compound, symmetry, system, method, remark, result, experiment
ordered Sr0.2Ca0.8Te, No. 139, -, r2SCAN+rVV10, -, "rms displacement at 298 K (Sr, c) 0.109 Å; rms displacement at 298 K (Sr, perpendicular to c) 0.097 Å; rms displacement at 298 K (Ca, c) 0.109 Å; rms displacement at 298 K (Ca, perpendicular to c) 0.113 Å; rms displacement at 298 K (Te, c) 0.100 Å; rms displacement at 298 K (Te, perpendicular to c) 0.102 Å", -
KAgZn3S2O2, Cm, -, AM05, doubtful: it includes the strain energy of another functional's geometry, energy of mixing from KAgZn3O4 and KAgZn3S4 in the Cm structure 62.06 meV/atom, -
Ra5Al5Pb, P-6m2, -, r2SCAN, -, plasma frequency 1.84 eV; rms Fermi velocity 3.66 ×10⁵ m/s; resistivity times mean free path 58.0 ×10⁻¹⁶ Ω m²; lowest plasma frequency 1.52 eV; highest plasma frequency 2.34 eV; resistivity times mean free path along best axis 39.8 ×10⁻¹⁶ Ω m², -
Sr3SSe2, No. 164, -, HISS, -, theoretical band gap 3.52 eV, -
In2Bi4S9, No. 165, -, r2SCAN+rVV10, -, rms displacement along one axis at 0 K (Bi) 0.038 Å; rms displacement along one axis at 0 K (In) 0.043 Å; rms displacement along one axis at 0 K (S) 0.057 Å, -
Zn10LaBa, No. 47, -, r2SCAN, "metallic, and in good metals electrons carry most of the heat", bulk over shear modulus 2.07; longitudinal sound speed 4.00 km/s; transverse sound speed 2.17 km/s; mean sound speed 2.42 km/s; Debye temperature 271 K; minimum lattice thermal conductivity 0.66 W/(m K), -
In2(SO4)3·5H2O, P-1, -, r2SCAN+rVV10, -, hole density of states mass 15 m_e; effective density of valence states at 300 K 1.5e+21 per cm³; distance to the next valence band 0.00 eV, -
Au6Zn8Ge, R-3, -, r2SCAN, -, resistivity times mean free path along worst axis 22.2 ×10⁻¹⁶ Ω m², -
calcium titanosilicate, No. 15, V_Ca center, DD-RSH-CAM, -, transition level above valence band (+1/-1) 2.16 eV; transition level below conduction band (+1/-1) 4.19 eV; transition level above valence band (-1/-2) 2.58 eV; transition level below conduction band (-1/-2) 3.77 eV, -
Rb3Pb2CeS6, C2/m, -, r2SCAN+rVV10, -, nearest neighbours (Ce–S) 2.75 Å; nearest neighbours (Pb–S) 2.91 Å; nearest neighbours (Rb–S) 3.28 Å, -
Y2S2Te, No. 71, -, PBEsol, without LO-TO splitting, top optical phonon 306 cm⁻¹, -
GaInSSe(100) surface, No. 31, t_film = 3.9 Å, HSE06+D3(BJ), -, theoretical smallest direct gap 1.955 eV, -
InZnPdBa, No. 160, -, r2SCAN, -, states at the Fermi level 0.37 per eV per atom, -
Sn3Se3S, No. 63, -, r2SCAN+rVV10, -, plasma frequency 3.35 eV; rms Fermi velocity 5.25 ×10⁵ m/s; resistivity times mean free path 25.1 ×10⁻¹⁶ Ω m²; lowest plasma frequency 2.79 eV; highest plasma frequency 4.21 eV; resistivity times mean free path along best axis 17.1 ×10⁻¹⁶ Ω m², -
AsP, No. 166, at 300 kelvin, r2SCAN+rVV10, -, median speed (heat carriers along the worst direction) 0.95 km/s; median lifetime (heat carriers along the worst direction) 56 ps, -
VFe4Pt5, P4/mmm, -, SevenNet-l3i5 (machine-learned potential), without LO-TO splitting, top optical phonon 288 cm⁻¹, -
titanium(II) oxide, No. 187, -, GFN1-xTB (tight binding), -, volume 10.3 Å³ per atom, TiO (Fm-3m): volume 9.11 Å³/atom (diffraction)
Y3Bi2As, I4/mmm, -, r2SCAN+rVV10, -, colour CIELAB (L*) 69; colour CIELAB (a*) 0.00; colour CIELAB (b*) 1; colour CIELAB (C*) 1, -
C14H30O22S2Zn, No. 2, -, r2SCAN+rVV10, -, electron density of states mass 5.8 m_e; effective density of conduction states at 300 K 3.5e+20 per cm³; distance to the next conduction band 0.32 eV; hole mass 10 m_e; hole density of states mass 10 m_e; effective density of valence states at 300 K 8e+20 per cm³, -
BaPdBi, Pnma, -, "r2SCAN, with independent particles", -, film's extinction coefficient k at 365 nm 2.09; film's refractive index n at 365 nm 2.57, -
Zn2Ta, No. 194, -, r2SCAN, -, permittivity at 633 nm (ε1) -4.2; permittivity at 633 nm (ε2) 20, -
ZnDyPO(10-11) surface, No. 166, terminated by Zn over P and O, r2SCAN, -, outer atoms move out from slab middle (Zn) -0.85 Å, -
F-43m AlSb(110) on Ia-3 Y2O3(110), -, -, r2SCAN+rVV10, -, work of separation 0.80 J/m²; shortest distance across 1.74 Å; interface dipole 1.98 eV, -
Al4Ni2LaCa, No. 38, -, r2SCAN, -, mean interband ε2 from 800 to 2500 nm 30, -
Sn2SrP2, No. 164, -, r2SCAN+rVV10, -, elastic constant (C11) 87.7 GPa; elastic constant (C12) 26.8 GPa; elastic constant (C13) 15.5 GPa; elastic constant (C33) 44.7 GPa; elastic constant (C44) 18.5 GPa; elastic constant (C14) 4.2 GPa, -
Co2Mn3FeP6O24, No. 1, -, r2SCAN+U, -, net moment 0.14 μB per atom, -
In2BP3, No. 119, -, AM05, doubtful: the gap is so narrow that the bands may be inverted, mean electron mass 0.28 electron masses, -
Ca11Si4O19, No. 8, -, HSE06, -, theoretical band gap 4.83 eV, -
PbSrSb2O4Cl2, No. 38, -, GW (G0W0 from r2SCAN), -, theoretical band gap 4.01 eV, -
molybdenum monoboride, No. 141, +1% strain applied along the [001] axis, vdW-DF2, -, "density of states within about 0.2 eV of the Fermi level 0.378 states/eV per atom; energy relative to the unstrained cell 1.168 meV/atom; uniaxial stress, positive in tension 3.570 GPa", -
Pb4SnSe4Te, R-3m, "(11-20) surface, 6.5 Å film", r2SCAN, -, surface ionization energy 4.14 eV, -
C26H18Mn4N20O10, No. 2, -, r2SCAN+rVV10, -, "electrons per atom (filled shells, N 2p) 3.2; band centre from the Fermi level (filled shells, N 2p) -6.12 eV; electrons per atom (filled shells, H 1s) 0.6; band centre from the Fermi level (filled shells, H 1s) -7.74 eV", -